First-principles data

Q: What does r²SCAN give for BaCuSe2O6 in P21/c, #14?
A: The V/N is 15.7 Å^3/atom.
In the lab, BaCuSe2O6 (C2/c) shows a volume of 16.47 Å³/atom (diffraction).

Task: estimate the r²SCAN result for InPdRhLi in F-43m, #216.
Answer: Rh 4d electron count per atom (filled states) 8.6, barycentre of the filled part of the Rh 4d band referenced to the Fermi energy -1.59 eV, Pd 4d electron count per atom (filled states) 9.4, barycentre of the filled part of the Pd 4d band referenced to the Fermi energy -2.78 eV, In 5s electron count per atom (filled states) 1.1 and barycentre of the filled part of the In 5s band referenced to the Fermi energy -5.98 eV

Q: What does rVV10 give for B2S2O9 in C2, #5?
A: The calculated bandgap energy is 6.32 eV.

Q: What does MACE-MPA-0 (machine-learned potential) give for Mo2Co3Cu in P-6m2?
A: The elastic constant C44 is 53.89 GPa, the VRH Poisson's ratio is 0.391, the polycrystalline longitudinal sound velocity is 5.237 km/s, the polycrystalline shear wave velocity is 2.220 km/s and the θ_D from the mean sound velocity is 320.1 K.

Q: What does HSE give for TaKOI4 in C2, #5?
A: The calculated electronic band gap of a single layer is 1.68 eV.

Q: What does r²SCAN give for the (100) SrTeO3 surface in P21/c, #14?
A: The surface ionization potential (IP) is 5.78 eV.

Q: What does r²SCAN give for MoTa2Ti3B4 in Amm2, #38?
A: The formation enthalpy is -0.71 eV/atom.

Q: What does r2SCAN+U give for Co2ZnCaF8 in Cmmm, #65 (at 300 kelvin)?
A: The third-order anharmonic force in classically sampled thermal configurations as a percent of the harmonic force is 23, the percentage of the inverse lifetime of heat-carrying phonons due to four-phonon collisions is 20 and the percentage of κ_lat carried by phonon coherences is 16.